Compound, Symmetry, Case, Functional, Remark, Result, measured
Pt-Rh-In compound Pt₂RhIn, I4/mmm, -, r2SCAN meta-GGA, -, interband contribution to ε_2 at 3 eV 14; interband contribution to ε_2 at 5 eV 6.0, -
Ti-Cu-Zn-Sn compound TiCuZnSn, Pmmm, -, HSE06 hybrid DFT, without LO-TO splitting, top zone-centre optical mode 284 cm^-1, -
calcium aluminum germanide (Ca₃Al₂Ge₂), Immm, -, r2SCAN meta-GGA, -, elastic constant C11 133 GPa; elastic constant C12 18.4 GPa; elastic constant C13 26.1 GPa; elastic constant C22 81.4 GPa; elastic constant C23 23.9 GPa; elastic constant C33 117 GPa, -
2H-GaP, -, under biaxial strain of +3.6% in the (101̄0) plane, SCAN0, -, theoretical minimum direct band gap 2.822 eV, "GaP (P63mc): band gap 2.19 eV (nanostructure, film, 10 K, photoluminescence excitation)"
Ti-Ta-Nb compound Ti₃Ta₂Nb₇, Immm, -, r2SCAN meta-GGA, -, Bader volume averaged over Ti sites 12.1 Å³; Bader volume averaged over Ta sites 21.4 Å³; Bader volume averaged over Nb sites 19.2 Å³, -
rubidium cadmium plutonium selenide (Rb₂CdPuSe₄), P2/m, -, r²SCAN+rVV10, -, magnitude of the spin contribution to the plutonium magnetic moment in the presence of SOC 3.95 μ_B, -
SnGeBi₂Se₅, Cm, "(010) face, 5.8 Å slab", SCAN+rVV10, doubtful: it includes the strain energy of another functional's geometry, E_surf 0.21 J/m^2, -
TiMo2Ir, F-43m, -, TPSS, -, average DOS within approximately ±0.2 eV of the Fermi level 0.804 states/eV per atom; average v_F 3.342 10⁵ m/s, -
cotunnite-type CaH₂, Pnma, calculated at 300 K, r2SCAN meta-GGA, -, phonon thermal conductivity 14 W/m-K; monoisotopic lattice thermal conductivity 15 W/m-K; lattice thermal conductivity at a grain size of 100 nm 9.9 W/m-K; lattice thermal diffusivity 7.6 mm²/s; constant-volume volumetric heat capacity ρc_v 1.78 MJ/(m³ K); heat-capacity-weighted anharmonic linewidth (% of frequency) 1.8, -
lithium platinum antimonide (Li₂PtSb), F4̄3m, "face: (1 0 0), rich: Sb", r²SCAN+rVV10, -, surface formation energy of the most stable termination of the (100) facet at the upper limit of the antimony chemical potential 0.72 J/m^2; work function Φ of the lowest-energy (100) surface termination at the Sb-rich limit 3.99 eV, -
OsTe2, Pnnm, electrons, HSE06 + SOC, -, thermopower at room temperature for a doping level of 1e+18 cm⁻³ -440 uV/K; thermopower at room temperature for a doping level of 1e+19 cm⁻³ -248 uV/K; thermopower at room temperature for a doping level of 1e+20 cm⁻³ -93 uV/K; thermopower at room temperature for a doping level of 1e+21 cm⁻³ -38 uV/K, -
amorphous Zr₀.₅₇Hf₀.₄₃O₂, -, -, r²SCAN+rVV10, a learned potential made the glass, "c_v (harmonic, 500 K) 0.416 J/g·K; c_v (harmonic, 600 K) 0.430 J/g·K", -
Na2AgSb, Cmcm, -, r²SCAN+rVV10, -, ratio of bulk to shear moduli (K/G) 1.67; longitudinal wave velocity 3.38 km s⁻¹; transverse sound velocity 1.95 km s⁻¹; v_m 2.17 km s⁻¹; Θ_D 219 K; minimum lattice thermal conductivity κ_min 0.47 W/m-K, -
CaFe₂Si₄O₁₂, C2, -, r²SCAN+U and HSE06, -, strongest infrared line wavenumber 884 cm^-1; integrated IR intensity (strongest peak) 2446 km/mol; total IR intensity 17089 km/mol; highest longitudinal-optic (LO) polar mode frequency 1164 cm^-1, -
calcium silver arsenide (CaAg₄As₂), R3̄m, -, r2SCAN meta-GGA, -, heat of formation -0.35 eV/atom, -
Nb-V-Ir compound NbV₂Ir₃, P4/mmm, -, r2SCAN meta-GGA, -, magnitude of the spin contribution to the vanadium magnetic moment in the presence of SOC 0.85 μ_B; total spin moment M_spin with spin–orbit coupling (SOC) 1.82 μB per formula unit, -
SrTb2S4, Pnma, at 300 K, r2SCAN meta-GGA, -, phonon frequency at which cumulative κ_lat reaches 50% of the total 42 cm^-1; phonon frequency at which cumulative κ_lat reaches 90% of the total 104 cm^-1, -
t-HfO₂(100)/Sc₂O₃(110) junction, -, -, r²SCAN+rVV10, -, W_sep 3.33 J/m^2; smallest cross-interface atomic separation 2.04 Å; interfacial dipole 0.26 eV, -
BaCu₂GeSe₄, P3₁21, -, HSE06 hybrid DFT, -, theoretical E_g^dir 1.67 eV; bandgap calculated with spin–orbit coupling (SOC) 1.63 eV, band gap 1.88 eV (powder)
ZrS₂(0001)/BaO₂(001) junction, -, -, r²SCAN+rVV10, -, W_sep 0.373 J/m^2; smallest cross-interface atomic separation 2.89 Å; interfacial dipole 0.815 eV, -
barium tin telluride (Ba₂SnTe₅), Pnma, "(011) face, terminated by 0.5 Te (out of 2 Te) over Ba, 1.5 Te (out of 2 Te) and Te", r²SCAN+rVV10, -, outward relaxation of surface Te atoms relative to the slab center -0.47 Å, -
indium gallium selenide (InGaSe₃), Cc, -, DFT (PBEsol), -, incompressibility 29 GPa, -
CdZnTe2, Cm, "Te vacancy, site 2a at 0.31 0 0.32", r²SCAN+rVV10 with HSE06 band edges, further charges may be stable, trap level E_t − E_v (2+/0) 0.72 eV; trap depth E_c − E_t (2+/0) 1.12 eV, -
yttrium ruthenium phosphide (Y₅Ru₁₉P₁₂), P6̄2m, -, r2SCAN meta-GGA, -, incompressibility 223 GPa, -